First-principles data

* ordered AlAs₀.₅Sb₀.₅ (space group P3m1, #156), (0001)-plane biaxial strain: -2%: PET-OMat-S (machine-learned potential) (remark: without LO-TO splitting) top zone-centre optical mode 352 cm⁻¹
* CsNdMgTe₃ (space group Cmcm, #63): PBE mass density 4.64 g/cm^3, decomposition energy ΔE_d (compound minus competing phases) -14 meV per atom
* Fe₂CoAl₂ (space group I4/mmm, #139): r2SCAN net magnetic moment μ 0.86 μ_B/atom
* Bi₂O₂ICl (space group P4mm, #99): r2SCAN+D4 effective mass of electrons 0.39 m_e
* layered alpha-lithium aluminate, -1.5% axial strain in the [0001] direction: PET-OMat-S (machine-learned potential) (remark: without LO-TO splitting) top zone-centre optical mode 701 cm⁻¹
* TiGa₂Si (space group I4/mmm, #139): r2SCAN mass density 6.03 g/cm^3, decomposition energy ΔE_d (compound minus competing phases) 117 meV per atom, atomisation energy per atom 4.04 eV atom⁻¹, DOS at E_F 0.50 per eV per atom
* V5F12 (space group C2): r2SCAN+U maximum local magnetic moment 2.23 Bohr magnetons, magnetization 0.40 T, E(lowest non-FM order) − E(FM) -21.7 meV per magnetic atom
* Eu2ReC3H (space group Immm): r2SCAN mass density 9.01 g/cm^3, decomposition energy ΔE_d (compound minus competing phases) 455 meV per atom, atomisation energy per atom 5.14 eV atom⁻¹, DOS at E_F 0.49 per eV per atom
* ScB₃O₆ (space group Ibam, #72): r2SCAN electronic dielectric constant 3.41
* Mg3PbSe4 (space group P-43m): PET-OMat-S+D3(BJ) (machine-learned potential) frequency of the lowest Γ-point optical mode (negative values denote imaginary frequencies) 48.92 cm⁻¹, average lattice thermal conductivity at room temperature 0.780 W/(m K), directionally averaged lattice thermal conductivity at room temperature without isotope scattering 0.790 W/(m K)
* Li₂Hg₃S₄ (space group P1̄, #2): HSE06 calculated smallest valence-to-conduction band separation at the same k-point 2.73 eV
* TaNbS₂Se₂ (space group Cm, #8), two-dimensional (2D) nanosheet, 2L: PBE+D3(BJ) cleaving energy 0.58 J m-2
* ZrNbTe₄ (space group C2/m, #12): r2SCAN+rVV10 net magnetic moment μ 0.00 μ_B/atom
* ordered Zn₀.₇₅Cd₀.₂₅Te (space group P4̄3m, #215): PBEsol calculated band gap 1.01 eV
* zinc-blende AlP (space group F-43m): r2SCAN+D3(BJ) total (electronic + ionic) dielectric constant 9.5; vs expt.: static permittivity 9.8 (300 K)
* BaMg₂Bi₂ (space group C2/m, #12): LDA V/N 32.3 A^3/atom; vs expt.: BaMg2Bi2 (P-3m1): volume 33.63 Å³/atom (diffraction)
* ordered Mg₀.₅Zn₀.₅O (space group P6̄m2, #187), +2% axial strain in the [11̄00] direction: PBE (remark: without LO-TO splitting) top zone-centre optical mode 476 cm⁻¹
* Ba3CaRu2O9 (space group P-3m1): r2SCAN linear response, Monte Carlo Néel temperature from linear-response theory 220 K
* SrHfO3 (space group R-3c): r2SCAN net magnetic moment μ 0.00 μ_B/atom
* ScCoSi (space group Pnma, #62): r2SCAN maximum local magnetic moment 0.59 Bohr magnetons, magnetization 0.00 T, unsigned degree of spin polarisation at E_F 0.0 %, E(lowest non-FM order) − E(FM) -6 meV per magnetic atom
* hcp lithium (space group P6₃/mmc, #194), +3% axial strain in the [0001] direction: PBE (remark: doubtful: the k-mesh, or the interpolation on it, may be too coarse) elastic strain energy 2.142 meV per atom, axial stress under uniaxial loading (tensile positive) 1.205 GPa
* PuAl₄ (space group Imma, #74): r2SCAN heat of formation -0.32 eV atom⁻¹; vs expt.: formation enthalpy -181 kJ/mol
* CuAl3 (space group P4/mmm): PBEsol V/N 14.7 A^3/atom
* Cs₄HgP₂ (space group R3̄m, #166): r2SCAN+rVV10 heat of formation -0.50 eV atom⁻¹